Simulation summary

Compound	Symmetry	Case	Theory	Result	expt.
CsCl-type AgY	-	-	linear response in PBEsol	dimensionless e-ph coupling constant 0.33	-
rhombohedral CrCoBe2O4	#166	-	r2SCAN+U	density ρ 4.53 g/cm^3	-
monoclinic LiGe2O6H3	#8	-	r2SCAN meta-GGA	volume per atom 8 Å³ per atom	-
KF	Fm-3m	-	WC	calculated band gap 6.3 eV	band gap = 10.5 eV
orthorhombic ordered Zr0.25Ti0.75H	#69	-	r2SCAN meta-GGA	volume per atom 11 Å³ per atom	-
hexagonal PtSrP	#187	-	r2SCAN meta-GGA	density ρ 7.89 g/cm^3; signed distance to the hull of all other phases (positive above) 16 meV atom⁻¹; energy of cohesion 4.87 eV per atom; electronic DOS g(EF) 0.39 per eV per atom	-
triclinic FeY2K2O5	#1	-	r2SCAN+U	density ρ 4.25 g/cm^3; signed distance to the hull of all other phases (positive above) 51 meV atom⁻¹	-
tetragonal Al2NP	#115	-	DFT (PBEsol)	volume per atom 15 Å³ per atom	-
rhombohedral SnBi2Te2	#166	-	r2SCAN meta-GGA	total magnetic moment per atom 0.0 μB/atom	-
B2 CuPd	#221	-2% uniaxial deformation along [110]	DFT-LDA	volume per atom 13 Å³ per atom	unstrained CuPd (Pm-3m): volume = 13.34 Å³/atom (diffraction)
YbAg5	F-43m	-	PBEsol, quasi-harmonic to first order	direction-averaged linear CTE at 300 K from PBEsol 18.9 ppm/°C; GGA-PBEsol mean Grüneisen coefficient at 300 K 2.33; (∂P/∂T)_V at 300 K from PBEsol 5.04 MPa/K	-
trigonal Bi2Mn5Se2	#164	-	r2SCAN+rVV10	density ρ 6.48 g/cm^3; energy of cohesion 3.38 eV per atom; electronic DOS g(EF) 0.076 per eV per atom	-